Within r2SCAN, the (100) Ca2Pd2Si surface (Fdd2) (Si-terminated, with Ca beneath) is found to have a vacuum work function of 3.59 eV. Within r2SCAN, a random alloy of TaFe0.5Ru0.5P (Pnma) is found to have an atomic volume of 13.2 Å3/atom. Within r2SCAN+rVV10, Cl6InNaRb2 (Fm-3m) is found to have a shear modulus of 14 GPa and an elastic modulus (E) of 37 GPa. The 151Eu Mössbauer spectrum of NaEuO2 (C2/c) was studied in r2SCAN, where its mean isomer shift δ with respect to EuF3 equals 1.8 mm/s. Within r2SCAN+rVV10 shifted to the HSE06 gap, C11H17Cl3O4 (P21) is found to have a direct-transition absorption onset at α = 1 × 10⁴ cm⁻¹ of 5.81 eV, a theoretical onset energy in excess of the band gap Eg of 0.08 eV, a direct-transition absorption onset at α = 10 × 10⁴ cm⁻¹ of 7.38 eV, an α_dir(589 nm) of 0.00 per μm and an ideal PCE at 0.5 μm absorber thickness (direct transitions only) of 0.0 %. Within r2SCAN, Dy3GaO6 (Cmc21) is found to have a highest polar LO phonon frequency of 687 1/cm. AgMg2InTe4 (I-42m) was studied in r2SCAN+rVV10, where its theoretical E_gap equals 1.65 eV. Within r2SCAN, GeTiV (P4/nmm) (remark: elastically unstable) is found to have a crystallographic density Dx of 6.32 g/cm3. Within r2SCAN+rVV10, SrRhBi2 (Immm) is found to have a total DOS at the Fermi energy calculated with SOC of 0.44 per eV per atom. AlNbTaTi (F-43m) was studied in PET-OMAD-S (machine-learned potential) (remark: without LO-TO splitting), where its highest-frequency Γ mode without LO–TO splitting equals 310 1/cm. C16H13Cl2FN2OS (P-1) was studied in r2SCAN, where its band gap Eg neglecting spin-orbit coupling (r2SCAN) equals 2.54 eV. The (10-12) surface of InMoO4 (P-3m1) (ending in O over O) was studied in r2SCAN+U, where its outward relaxation of surface O atoms relative to the slab center equals -0.17 Å. Within HSE06, Se2TeTh (Cmcm) is found to have a theoretical E_gap of 0.00 eV. Within rev-vdW-DF2, Zr2SSeTe2 (P3m1) is found to have a wavenumber of the lowest-lying optical phonon at the Brillouin zone centre (negative if imaginary) of 24.98 1/cm. Within HSE06, 1T-zirconium(IV) sulfide (P-3m1) (remark: the highest polar mode's) is found to have a long-wavelength transverse optical (TO) phonon frequency of 341 1/cm. MgRh2Zr (P4/mmm) was studied in r2SCAN, where its Mg-site Vzz equals -0.02 ×10²¹ V/m², its Zr-site Vzz equals -0.72 ×10²¹ V/m², its Zr quadrupolar asymmetry parameter ηQ equals 0.00, its magnitude of the Zr quadrupole coupling constant equals 3.08 MHz, its frequency of the uppermost Zr NQR line equals 0.925 MHz and its Rh-site Vzz equals -6.79 ×10²¹ V/m². PS2 (P21) was studied in r2SCAN+rVV10, where its electron effective mass m* equals 0.98 m₀. Within HSE06 + SOC, In0.625Al0.1875Ga0.1875As/In0.6875Al0.125Ga0.1875As0.3125P0.6875 on InP(001) is found to have a CBM of the second layer relative to the first layer of 0.216 eV, a VBM of the first layer relative to the second layer of 0.210 eV, a theoretical Eg(first layer) of 0.856 eV and a theoretical Eg(second layer) of 1.28 eV. Within SCAN, Ga4AsPSb2 (I-4) is found to have a hole effective mass mh* harmonically averaged over directions of 0.083 m₀. A Sc-for-Pt substitution in 1T-platinum diselenide (substitution level 1/9) was studied in rVV10, where its density of states within about 0.4 eV of the Fermi energy equals 0.272 states/eV per atom. Fr3Ag2Br7 (I4/mmm) was studied in r2SCAN+rVV10, where its atomic volume equals 34.8 Å3/atom. BaNd2O4 (Pnma) was studied in r2SCAN, where its atomic volume equals 17.2 Å3/atom. SO3 (P21/c) (+2% uniaxial strain along [001]) was studied in r2SCAN+D3(BJ), where its unit-cell edge length a equals 6.016 Å, its lattice parameter b equals 4.038 Å, its unit cell dimension c equals 8.996 Å, its crystallographic density Dx equals 2.593 g/cm3, its average nearest-neighbor distance equals 1.458 Å and its d_min(S–first shell) equals 1.401 Å. In experiments on SO3 (P21/c), a = 6.2, b = 4.06, c = 9.31 Å (X-ray diffraction, on the paper's own axes). In experiments on unstrained SO3 (asbestos-like form, P21/c), the density is 2.42 g/cm³. Within r2SCAN+rVV10, Si(NH3)2F4·2NH3 (Cmce) is found to have a silicon 3p occupation number per atom of 0.8, a silicon 3p band centre (filled states only, valence band top at zero) of -5.48 eV, a nitrogen 2p occupation number per atom of 4.3, a nitrogen 2p band centre (filled states only, valence band top at zero) of -4.24 eV, a hydrogen 1s occupation number per atom of 0.5 and a hydrogen 1s band centre (filled states only, valence band top at zero) of -5.58 eV.